First-principles data

C2/c K2PaF7(001) on P42/mnm SnO2(110)
functional: r2SCAN+rVV10
work of separation: 1.12 J/m²
shortest distance across: 2.10 Å
interface dipole: -0.968 eV

Cd3STe2 (Imm2), -3% biaxial strain in the (001) plane
functional: r2SCAN
volume: 31 Å³ per atom

ScHfZrAl (Pmmm)
functional: r2SCAN
electrons per atom (filled shells, Al 3p): 2.5
band centre from the Fermi level (filled shells, Al 3p): -2.29 eV

BiZr2O2 (I4/mmm)
functional: r2SCAN
width of hyperbolic range: 0.08 eV
mean interband ε2 from 800 to 2500 nm: 12

LaScAl2O6 (P-3m1)
functional: MACE-MPA-0 (machine-learned potential)
energy of formation: -3.3 eV per atom

PrPS (Pnma), at 300 K
functional: r2SCAN
median speed (heat carriers along the worst direction): 1.9 km/s
median lifetime (heat carriers along the worst direction): 21 ps

Rb2Sc2NpS6 (C2/m)
functional: r2SCAN+rVV10
mean electron mass: 4.40 electron masses

LaNiRhSnP (P4/nmm)
functional: r2SCAN
states at the Fermi level: 0.58 per eV per atom

ZnC4N2H4I2 (P21/m)
functional: r2SCAN + SOC
undoped conductivity over relaxation time (900 K): 0.00012 ×10¹⁸ per Ω m s

post-perovskite calcium metastannate
functional: r2SCAN
bulk modulus: 149 GPa
expt.: CaSnO3 (Pnma): bulk modulus = 162.6 GPa (single crystal, single-crystal X-ray diffraction under pressure)

Bi2Te2Se/HfSSe van der Waals heterostructure
functional: r2SCAN+rVV10
binding energy: 13.8 meV/Å²
spacing: 3.52 Å
interface dipole: -0.0845 eV

CaCu5O6 (P42/mmc)
functional: r2SCAN+U
remark: not an altermagnet
mean altermagnetic splitting: 0.000 eV
largest altermagnetic splitting: 0.00 eV
spin polarisation of a current along its best direction: 0.00 %

P4S3 (Pnma)
functional: r2SCAN+rVV10 shifted to the HSE06 gap
refractive index at long wavelengths: 2.40
electronic permittivity: 5.75
refractive index at 589 nm: 2.52
birefringence at long wavelengths: 0.107
birefringence at 589 nm: 0.119
Abbe number: 15

Ca2Ni2Ir (C2/c)
functional: r2SCAN
energy of formation: -0.2 eV per atom

SrAg2PbCl6 (R-3)
functional: r2SCAN+rVV10
volume: 28 Å³ per atom

Sr2CuSi (R3m)
functional: MACE-MPA-0 (machine-learned potential)
shear modulus (Hill average): 13.73 GPa
Young's modulus (Hill average): 35.02 GPa
elastic constant C11: 64.37 GPa
elastic constant C12: 14.30 GPa
elastic constant C13: 13.05 GPa
elastic constant C33: 34.67 GPa